First-principles data

r²SCAN run on KOH (space group No. 14) finished: m_h* (∥ c) = 1.4 mₑ, m_h* (∥ b) = 2.7 mₑ
vdW-DF-C09 run on Y₂RuF₂ (space group No. 139) finished: DOS within ~0.2 eV of E_F = 0.220 states/eV per atom
r2SCAN+D3(BJ) run on Ba₂Ag₂ZnO₂Te₂ (space group No. 139) finished: E_f = -1.5 eV atom⁻¹
r²SCAN run on DyCuS₂ (space group No. 62) finished: average volume per atom = 21 Å³ per atom; vs measured: volume 20.95 Å³/atom (diffraction)
r²SCAN run on FeNiRh₆ (space group No. 123) finished: 3d-projected local density of states at the Fermi level per eV per iron atom = 0.51, 3d-projected local density of states at the Fermi level per eV per nickel atom = 1.11, 4d-projected local density of states at the Fermi level per eV per rhodium atom = 0.96
r²SCAN run on LiNb₃O₈ (space group No. 14) finished: frequency of the highest phonon mode = 912 cm^-1, zone-center wavenumber ν_LO of the highest longitudinal mode = 910 cm^-1, first moment of the normalized phonon density of states = 378 cm^-1, Debye temperature from the first moment of the phonon density of states = 725 K, widest gap in the phonon density of states = 82 cm^-1, zero-point vibrational energy = 70.3 meV atom⁻¹
r²SCAN run on Ca3MgZn3 (space group C2/m) finished: electric field gradient V_zz at Mg = -0.54 ×10²¹ V/m², magnesium electric field gradient (EFG) asymmetry parameter = 0.19, Mg quadrupolar coupling magnitude = 2.61 MHz, highest NQR transition frequency for Mg = 0.777 MHz
PET-OMAD-S (machine-learned potential) run on LaIr₂GeSi (space group No. 107) finished: E_f = -1.0 eV atom⁻¹
r2SCAN+rVV10 run on LiBaP (space group No. 194) finished: lithium phonon band centre = 323 cm^-1, barium phonon band centre = 80 cm^-1, phosphorus phonon band centre = 188 cm^-1
r²SCAN run on (1 1 0)-oriented ThZrO₄ surface (space group No. 227) finished: surface energy = 1.1 J/m²
r2SCAN+rVV10 run on CaMgAsCl (space group No. 166) finished: splitting of the top two valence bands = 0.00 eV
r²SCAN run on Sc₁₂MgFe₆ (space group No. 204) finished: average Bader volume of Sc = 15.6 Å3, average Bader volume of Mg = 36.4 Å3, average Bader volume of Fe = 26.5 Å3
r2SCAN+rVV10 run on ScPt2In2 (space group P-3m1) finished: shear modulus of elasticity = 52 GPa, Young's modulus = 139 GPa
r2SCAN+rVV10 run on vacancy-ordered double perovskite Cs₂PtCl₆ (space group No. 225) finished: shear modulus of elasticity = 9.1 GPa, Young's modulus = 22.9 GPa, Poisson's ratio ν = 0.26, mass per unit volume = 4.30 g/cm^3, K = 16.1 GPa, A^U = 0.32; vs measured: density 4.197 g/cm³
r²SCAN run on Hf3Ge (space group P42/n) finished: rms group velocity of electrons at the Fermi energy = 1.79 10⁵ m/s, a-axis plasma frequency = 1.22 eV, intraband plasma frequency for b-axis polarisation = 1.22 eV, plasma frequency ω_p along c = 2.51 eV
r²SCAN run on Zn₇S₃Te₄ (space group No. 44) (remark: without LO-TO splitting) finished: highest optical phonon frequency at Γ = 322 cm^-1
r²SCAN run on Ca3Sn2O7 (space group Cmc21) (remark: signs depend on the cell's orientation) finished: ionic contribution to the electro-optic coefficient r33 = -0.81 pm/V, ionic contribution to the electro-optic coefficient r42 = 0.16 pm/V, ionic contribution to the electro-optic coefficient r13 = 0.18 pm/V, ionic contribution to the electro-optic coefficient r23 = -0.34 pm/V, ionic contribution to the electro-optic coefficient r51 = 0.14 pm/V
r²SCAN run on LiCa₂NiN₂ (space group No. 115) finished: mass per unit volume = 3.24 g/cm^3, decomposition energy (negative if stable) = 42 meV atom⁻¹, E_coh per atom = 4.07 eV atom⁻¹, density of states at the Fermi level = 0.13 per eV per atom
HSE run on Cs₂PbPdCl₆ (space group No. 225) finished: theoretical E_g^dir = 1.58 eV
r2SCAN with HSE06 band edges run on CaGa₂As₂ (space group No. 194), N substitutional on As (N(As)) (remark: further charges may be stable) finished: transition level ε(0/2−) measured from the VBM = 0.36 eV, transition level ε(0/2−) measured down from the CBM = 0.12 eV
r2SCAN with HSE06 band edges run on gamma-Ge₃N₄ (space group No. 227), N vacancy (V(N)) finished: no-phonon line energy for electron trapping by the defect in charge state +2 = 2.52 eV, average phonon energy for electron capture in charge state +2 = 51 meV, vertical emission energy for radiative electron capture by the +2 state = 1.69 eV
r²SCAN run on ZnIn₂SnN₄ (space group No. 31) finished: average volume per atom = 15 Å³ per atom
r2SCAN+SOC run on TlSnVBr₆ (space group No. 149) finished: local orbital moment on V for spin quantisation along the c axis = -0.042 μ_B, orbital moment μ_L of V with magnetisation parallel to [1 1̄ 0] = -0.037 μ_B
r²SCAN run on Zr₆Sb₂As (space group No. 38) finished: L* (CIELAB colour) = 80, CIE 1976 a* coordinate = 0.00, CIELAB b* = 16, CIELAB chroma C* = 16